crystal, space group, system, lab value, theory, remark, result
Hg₂AsCl, Pmma, -, -, HSE06, -, theoretical smallest direct gap 1.01 eV; theoretical SOC-corrected band gap 1.09 eV; theoretical direct band gap with SOC 1.09 eV
Ba2Cu2In, Cmmm, -, -, r2SCAN, -, absolute value of eQV_zz/h at the copper nucleus 29.0 MHz; max. NQR freq. (Cu) 14.5 MHz; Vzz(In) -3.82 ×10²¹ V/m²; EFG asymmetry (In) 0.63; absolute value of eQV_zz/h at the indium nucleus 71.3 MHz; max. NQR freq. (In) 11.5 MHz
cubic K₂PtBr₆, -, p-type carriers, -, HSE06 + spin-orbit coupling, -, "S (900 K, doping 1e+18 cm⁻³) 775 μV/K; S (900 K, doping 1e+19 cm⁻³) 577 μV/K; S (900 K, doping 1e+20 cm⁻³) 379 μV/K; S (900 K, doping 1e+21 cm⁻³) 185 μV/K"
Rb2SeS3, C2/c, -, -, r2SCAN + spin-orbit coupling, -, spin splitting of the valence band 0.00 meV; linear-in-k valence-band spin-splitting parameter 0.00 eV Å; conduction-band spin splitting Δc 0.00 meV; spin-splitting coefficient αCB 0.00 eV Å
Ta₂SnO₆, C2/m, "(110) facet, slab thickness = 14.1 Å", -, HSE06, -, average distance from each atom to its closest neighbor 1.899 Å; separation of the film's two opposite outermost atomic planes 12.68 Å; shortest nearest-neighbor distance 1.817 Å
Hf3TiFe4, P4/mmm, -, -, PBEsol, -, enthalpy of formation -0.38 eV per atom
Y₁₂Ni₅Zn, Immm, -, -, r2SCAN, "metallic, and in good metals electrons carry most of the heat", "B/G ratio 2.33; vl 4.08 km/s; transverse wave speed cT 2.13 km/s; average elastic wave velocity vm 2.38 km/s; Debye temp. 245 K; κph,min 0.55 W/mK"
Nb₆VCr, I4/mmm, -, -, r2SCAN, -, absorptive part of the interband relative permittivity at 3 eV 18; absorptive part of the interband relative permittivity at 5 eV 16
BaSrTi2O6, I4mm, "Ba 3d core level, reference: barium, in space group 229", -, r2SCAN, -, binding energy below the valence band edge 777.03 eV; XPS binding energy shift -3.47 eV; core-level shift in the initial-state approximation -5.20 eV; final-state contribution to the core-level shift 1.73 eV
Ba₂Ca₂Sb₂O, I4/mmm, -, -, r2SCAN+rVV10, -, mean force-constant self-term for Ba 65 N/m; mean force-constant self-term for Ca 82 N/m; mean force-constant self-term for Sb 77 N/m; mean force-constant self-term for O 69 N/m
Mn3Co, Cmcm, -, -, r2SCAN, -, minimum site-exchange energy of two unlike atoms 0.27 eV
CaNiC₂, Amm2, -, -, MACE-MPA-0 (machine-learned potential), -, isotropic shear modulus μ (Hill approximation) 57.92 GPa; VRH-averaged elastic modulus E 147.6 GPa; Voigt-Reuss-Hill Poisson ratio ν_VRH 0.274; aggregate compressional wave velocity VP 6.892 km/s; polycrystalline shear wave velocity 3.846 km/s; Debye characteristic temperature from elastic data 542.0 K
ZrSnTe₄, P2/m, "2D sheet, 2L", -, HISS, "doubtful: the cells may differ in a second way, such as a distortion that only some of them made, so their differences needn't come from the stated change", DOS within ~0.2 eV of EF 0.179 states/eV per atom
o-HoMnO₃, -, -, "HoMnO3 (P63cm): static permittivity = 16 (single crystal, along c, capacitance bridge at 100 kHz)", r2SCAN+U and HSE06, -, static dielectric constant κ 17.0
Sr₅Np₅O₁₉, P1, -, -, r2SCAN+U, -, convex hull distance ΔE_hull 23 meV per atom; crystallographic density Dx 7.59 g/cm^3
Ti₆CN, C2, -, -, r2SCAN, -, enthalpy of formation -0.73 eV per atom
wurtzite GaN, -, cadmium–phosphorus defect pair (Cd_Ga–P_N), -, HSE06, Cd_Ga–P_N(+5) can rearrange into a lower defect; Cd_Ga–P_N(+5) may not be converged; Cd_Ga–P_N can rearrange into a lower defect, "Eb ((Cd_Ga–P_N)[5+] from Cd_Ga[1+] + P_N[1+] + 3 h⁺, energy cost of separating the pair) 3.05 eV"
In₂BiP, I-42d, -, -, r2SCAN+rVV10, -, D(EF) with spin-orbit interaction 0.001 per eV per atom
CePt, Cmcm, -, -, r2SCAN, -, μ0M 0.26 T; spin polarization at the Fermi level 54 %
Mg₂CuZn, Cmcm, -, -, r2SCAN, -, σ_abs/V for a small spherical nanoparticle in water at λ = 400–700 nm 8.7 μm²/μm³; σ_abs/V for a small spherical nanoparticle in water at λ = 700–1350 nm 2.1 μm²/μm³
LiNbFeSi, F-43m, -, -, r2SCAN, -, convex hull distance ΔE_hull 97 meV per atom; E_coh per atom 4.66 eV per atom; crystallographic density Dx 6.29 g/cm^3
FeSi5, I4/mcm, -1% biaxial strain in the (001) plane, -, r2SCAN, -, out-of-plane strain ε⊥ for the (001) orientation 0.390 %
Ca₄La, R-3m, -, -, r2SCAN, -, a-axis length 3.856 Å; lattice parameter c 48.80 Å
TaCrAl, Imma, -, -, r2SCAN, "With all its spins parallel, the crystal lies 161 meV per spin above this order in r2SCAN, which is far less than in the model. So its spins don't follow the model, and none of these values can be relied on", Neel temperature 992 K; mean-field ordering temperature 1700 K; Curie–Weiss temperature -1560 K; magnon energy bandwidth 500 meV; highest magnon speed 160 km/s
TaNiRuIr, Pmmm, "neutral missing ruthenium atom, under ruthenium-rich conditions", -, r2SCAN, -, formation energy 1.97 eV
Cs3TcF7, P4/mbm, -, -, r2SCAN, -, average net Bader charge per Cs atom 0.93 e; average net Bader charge per Tc atom 2.39 e; average net Bader charge per F atom -0.74 e
zircon-type TaBO₄, -, -, -, r2SCAN, -, electron effective mass in the ab plane 4.0 m_e; electron mass parallel to the c-axis 7.1 m_e
chalcopyrite CdSnP2, I-42d, (110) surface, -, r2SCAN, -, surface ionization energy 5.48 eV
Y₃Rh₈Bi, R3m, -, -, r2SCAN, -, D(EF) with spin-orbit interaction 0.54 per eV per atom
MgSiAsP, Cc, p-type carriers, -, HSE06 + spin-orbit coupling, -, (PF/τ)_max (300 K) 25 ×10¹⁰ W/(m K² s); (PF/τ)_max (600 K) 51 ×10¹⁰ W/(m K² s); (PF/τ)_max (900 K) 63 ×10¹⁰ W/(m K² s)
ZrFe₃Ge₂, P6₃/mmc, -, -, r2SCAN, -, elastic constant C11 226 GPa; elastic constant C12 152 GPa; elastic constant C13 66.4 GPa; elastic constant C33 207 GPa; elastic constant C44 77.8 GPa
Ce₅Mn₂B₆, R-3m, -, -, r2SCAN, -, average volume per atom 16.0 Å³/atom